Computed values

With OFR2, we obtain for trigonal Al2 Co1 Cu1 Ni1 in P3m1, trigonal a ΔE_f of -0.26 eV atom⁻¹. With r2SCAN+rVV10, we obtain for monoclinic La1 Nb1 S4 in C2/c, monoclinic a ΔE_f of -1.62 eV atom⁻¹. Calculations on tetragonal Ag1 Ba2 In1 O4 in P4/mmm, tetragonal with r2SCAN yield a m_e* of 0.34 m₀. With HSE06, we obtain for trigonal Br3 In1 in P3̄, trigonal a calculated electronic band gap of 2.51 eV. With r2SCAN+rVV10, we obtain for I-42d AgGaS2(101) on F-43m InAs(110) a work of separation of 0.750 J m⁻², a shortest distance across the interface of 2.46 Å and an interface dipole Δ of 0.429 eV. With DD-RSH-CAM, we obtain for Li on Mg's site in MgZn7O8 in P3m1 (remark: further charges may be stable) a (0/-1) charge transition level above the VBM of 1.45 eV and a (0/-1) charge transition level below the CBM of 2.93 eV. With r2SCAN, we obtain for Sc7In3N2 in Cmmm (remark: metallic, and in good metals electrons carry most of the heat) a K/G of 1.44, a longitudinal elastic wave velocity (v_l) of 6.06 km/s, a v_t of 3.64 km/s, an average acoustic velocity of 4.03 km/s, a T_D of 452 K and a minimum lattice thermal conductivity of 1.1 W m-1 K-1. Calculations on monoclinic As1 Sb1 Sr2 Zn1 in P2₁/m, monoclinic with r2SCAN+rVV10 yield an elastic stiffness C44 of 26.6 GPa, an elastic stiffness C55 of 9.9 GPa, an elastic stiffness C66 of 23.6 GPa, an elastic stiffness C15 of 8.7 GPa, an elastic stiffness C25 of -1.0 GPa and an elastic stiffness C35 of -1.6 GPa. Calculations on monoclinic Ba2 Hf3 S8 in C2/m, monoclinic with r2SCAN + spin-orbit coupling yield an E_g (r2SCAN+SOC) of 2.03 eV. With r2SCAN shifted to the HSE06 gap, we obtain for orthorhombic C1 N2 Yb1 in Pnma, orthorhombic a zero-frequency electronic refractive index of 2.30, a high-frequency dielectric constant ε_∞ of 5.29, a real part of the complex refractive index at 589 nm of 2.58, a double refraction at long wavelengths of 0.427, a birefringence at 589 nm of 0.495 and a direct-transition absorption onset at α = 1 × 10⁴ cm⁻¹ of 2.57 eV. With HSE06, we obtain for the O_{N} defect in cubic In1 N1 in F4̄3m, cubic (remark: further charges may be stable) a (+1/0) charge transition level above the VBM of 0.47 eV and a (+1/0) charge transition level below the CBM of 0.00 eV. With HSE06+D3, we obtain for orthorhombic Al1 Be2 Cu1 Te4 in Pmn2₁, orthorhombic a calculated direct gap E_g^dir of 2.51 eV, a calculated SOC-corrected band gap of 1.93 eV, a density ρ of 5.42 g/cm^3 and an energy above the convex hull of competing phases of 22 meV atom⁻¹. In experiments on Mo1 N4 Si2 (P-6m2), the band gap is 1.94 eV (film, 2D layer grown by CVD). Calculations on rhombohedral Mo1 N4 Si2 in R3m, rhombohedral with DD-RSH-CAM with spin-orbit coupling yield a calculated electronic band gap of 2.56 eV. In the lab, N1 Y1 (Fm-3m) shows a smallest direct gap of 1.45 eV (powder, optical absorption edge) and a band gap of 1.5 eV. In the lab, N1 Y1 (cubic, Fm-3m) shows a density of 5.9 g/cm³ (theoretical (fully dense) density). With r2SCANh, we obtain for hexagonal N1 Y1 in P6₃/mmc, hexagonal a calculated direct gap E_g^dir of 1.97 eV, a calculated SOC-corrected band gap of 1.70 eV, a density ρ of 5.00 g/cm^3 and an energy above the convex hull of competing phases of 108 meV atom⁻¹. With r2SCAN+rVV10, we obtain for triclinic H9 N1 Si3 in P1̄, triclinic a distance to the convex hull of 28 meV atom⁻¹, an E_coh of 3.25 eV atom⁻¹ and a density ρ of 1.20 g/cm^3. Calculations on monoclinic Ba3 Ge2 Zn1 in P2₁/c, monoclinic with r2SCAN+rVV10 yield a bulk elastic modulus of 26 GPa.